Calculated properties

1. sphalerite ZnTe, under biaxial strain of -1.5% in the (001) plane: PET-OMAD-S (machine-learned potential) volume 27.6 Å³ per atom [experiment: unstrained ZnTe (F-43m): volume 28.22 Å³/atom (diffraction)]